Computed values

1. Ti4Sn11MoO32 (space group Fmmm): r2SCANh theoretical band gap 1.46 eV
2. Au1 Ba2 Cu2 (space group R-3m, no. 166), in the unit cell of Ba2RhCu2: r2SCAN+SOC theoretical band gap 0.00 eV
3. Mn3 O8 Ta2 (space group I41/a, no. 88): r2SCAN+U theoretical band gap 2.91 eV
4. Hf2 S6 Ti1 (space group C2/m, no. 12): HSE12 theoretical band gap 1.62 eV
5. Ag1 Au2 Ni1 (space group Cm, no. 8): HISS theoretical band gap 0.00 eV
6. B4 Ni1 O7 (space group P6522, no. 179): HSE06 hybrid DFT theoretical band gap 5.10 eV
7. ordered AlAs0.75Sb0.25 (space group P-4m2, no. 115): rSCAN theoretical band gap 1.36 eV
8. AuSbO (space group P21/m): r2SCAN+rVV10 theoretical band gap 0.00 eV
9. Al1 As3 In2 (space group P6322, no. 182): DFT (PBEsol) theoretical band gap 0.00 eV
10. ordered Ge0.125Si0.875 (space group Pmm2, no. 25): AK13 theoretical band gap 1.51 eV
11. C13H20O4 (space group C2, no. 5): HSE06 hybrid DFT theoretical band gap 6.60 eV
12. CdI2-type silicon(IV) sulfide (space group P-3m1, no. 164): CAM-B3LYP theoretical band gap 5.12 eV
13. Gd1 I4 Na1 (space group P2/m, no. 10): HSE06 hybrid DFT theoretical band gap 3.50 eV
14. half-Heusler zirconium nickel stannide (space group F-43m, no. 216): BEEF-vdW theoretical band gap 0.49 eV; vs measured: band gap 0.5 eV (half-Heusler, single crystal, angle-resolved photoemission spectroscopy)
15. Br6 Tl2 W1 (space group Fm-3m, no. 225), -3% isotropic strain within the (111) plane: r2SCAN+SOC theoretical band gap 0.00 eV
16. Fe1 Ge1 K2 Te4 (space group I-42m, no. 121): M06-SX theoretical band gap 1.13 eV
17. CuCoS2, (11-20) film, about 12 Å thick (on the ordered crystal's own axes), with Zn for the outermost Co: HSEsol theoretical band gap 0.00 eV
18. beta-trigermanium tetranitride (space group P63/m, no. 176), pressure: 5 GPa: DFT-LDA theoretical band gap 2.50 eV
19. Ag1 Ca2 Pd1 Zn1 (space group C2/c, no. 15): r2SCAN meta-GGA theoretical band gap 0.00 eV
20. bismuth tungsten oxide (space group Aea2, no. 41): r2SCAN meta-GGA theoretical band gap 2.52 eV
21. B1 Cd1 F4 I1 (space group C2/m, no. 12): HSE06 hybrid DFT theoretical band gap 4.13 eV
22. Cs3 Ir1 Na1 O4 (space group C2/c, no. 15): HSE06 hybrid DFT theoretical band gap 2.43 eV
23. Al1 Ga2 N2 P1 (space group Imm2, no. 44), +1% isotropic strain within the (010) plane: HSE06 hybrid DFT theoretical band gap 1.13 eV
24. InGa3Tl4Se8 (space group P3m1): HSE06+D3(BJ) theoretical band gap 0.49 eV